formula & space group & system & functional & result & expt. \\
\hline
Y6NiTe5 & #12 & - & r²SCAN+rVV10 & N(EF) with SOC 0.27 per eV per atom & - \\
BaGa2H & P3m1 & - & PBEsol & calculated band gap Eg 0.00 eV & - \\
Sr3Fe2O4I2 & #139 & - & r²SCAN+rVV10 & density of states N(E) averaged over approximately EF ± 0.4 eV 0.232 states/eV per atom; spin polarisation near the Fermi level -71.06 %; highest spin moment of any atom 3.497 Bohr magnetons & - \\
Li6H4O & #63 & - & r²SCAN shifted to the HSE06 gap & threshold energy for direct absorption of 1 per micrometer 5.11 eV; calculated onset energy in excess of the band gap Eg 0.31 eV; threshold energy for direct absorption of 10 per micrometer 5.27 eV; direct absorption coefficient at 589 nm 0.00 per μm; ideal solar cell efficiency η (thickness L = 0.5 μm, direct absorption) 0.0 % & - \\
orthorhombic neodymium gallate & - & - & AM05 & a-axis length 5.544 Å; b-axis lattice constant 7.711 Å; c lattice constant 5.408 Å & a = 5.495, b = 7.687, c = 5.418 Å (diffraction, on the paper's own axes) \\
hexagonal delafossite copper scandium oxide & - & - & r²SCAN & in-plane (ab) hole effective mass 2.4 m_0; m*h,∥c 11 m_0 & - \\
orthorhombic magnesium silicon nitride & #33 & - & HSE06 & HSE06 conduction-band complexity factor 1; HSE06 conduction-band effective mass in the light-mass direction 0.36 m_0; largest principal electron effective mass (HSE06) 0.38 m_0; HSE06 minimum direct CB1–CB2 splitting near the CBM 1.06 eV; assured HSE06 conduction-band complexity factor 1; assured electron density-of-states effective mass (HSE06) 0.37 m_0 & - \\
Sr2Ga2SiO7 & #4 & - & r²SCAN & Si a-axis RMS displacement at 298 K 0.070 Å; √⟨u_b²⟩ of Si at 298 K 0.070 Å; rms thermal displacement of Si atoms parallel to c at 298 K 0.070 Å; O a-axis RMS displacement at 298 K 0.086 Å; √⟨u_b²⟩ of O at 298 K 0.097 Å; rms thermal displacement of O atoms parallel to c at 298 K 0.097 Å & - \\
LaZrAs & #129 & - & HSEsol & lowest zone-center optical phonon frequency (negative if imaginary) 89.79 cm⁻¹ & - \\
bixbyite scandium oxide & - & Si dopant on a Sc site neighboring a F dopant on an O site & r²SCAN & trap level Et − Ev (0/2+) 3.93 eV; trap level Et − Ev (2-/0) 4.46 eV & - \\
WPt3 & I4/mmm & - & HISS & density of states N(E) averaged over approximately EF ± 0.2 eV 0.455 states/eV per atom; ⟨vF⟩ 6.016 10⁵ m/s & - \\
HfIr7 & #225 & - & r²SCAN & formation energy -0.41 eV atom⁻¹ & - \\
BaSn(IO3)6 & #146 & - & r²SCAN & I 5p electron count per atom (filled states) 2.2; occupied I 5p band centre relative to the VBM -5.00 eV; O 2p electron count per atom (filled states) 5.0; occupied O 2p band centre relative to the VBM -2.27 eV & - \\
PoPBr & #156 & - & LDA (VWN) & me* 0.15 m_0 & - \\
Sr2CaPd8Pt & #166 & - & r²SCAN & incompressibility 113 GPa & - \\
Ba3Hf2O5S2 & #139 & - & r²SCAN & rms atomic displacement of barium per Cartesian direction at 0 K 0.037 Å; rms atomic displacement of hafnium per Cartesian direction at 0 K 0.028 Å; rms atomic displacement of oxygen per Cartesian direction at 0 K 0.061 Å; rms atomic displacement of sulfur per Cartesian direction at 0 K 0.049 Å & - \\
LiCa5BiS2F10 & #107 & - & r²SCAN+rVV10 & calculated band gap Eg 1.00 eV & - \\
In2SnTe4S & #1 & - & HSE06 & calculated band gap Eg 0.97 eV & - \\
Sr2LaSbO6 & #14 & (001) surface, O-terminated, with 2 Sr, O, 2 O, LaSb, 2 O, O, 2 Sr, O and O beneath, from the bulk band edges & r²SCAN & valence band maximum below the vacuum level 4.44 eV & - \\
ZrPtZn5 & #123 & (001) surface & r²SCAN & surface formation energy 1.37 J/m2 & - \\
Ca2GdBiO6 & #146 & - & r²SCAN & E_VBM − E_VBM(opposite spin) 0.22 eV; absolute difference between majority- and minority-spin CBM energies 0.08 eV & - \\
Dy2OSeF2 & P63/m & - & r²SCAN & shear modulus G 56.3 GPa; modulus of elasticity in tension 143 GPa; Poisson's ratio σ 0.27; density 8.02 g/cm3; incompressibility K 100 GPa; Ranganathan–Ostoja-Starzewski anisotropy index 0.07 & - \\
Sc5Sn4 & #193 & - & r²SCAN & Sc–Sn nearest-neighbor distance 2.85 Å; nearest-neighbour spacing d(Sc–Sc) 3.08 Å & - \\
CaNi4Au8 & #139 & - & r²SCAN & partial DOS of Ca 3d states at EF per eV and Ca atom 0.13; partial DOS of Ni 3d states at EF per eV and Ni atom 1.19; partial DOS of Au 5d states at EF per eV and Au atom 0.12 & - \\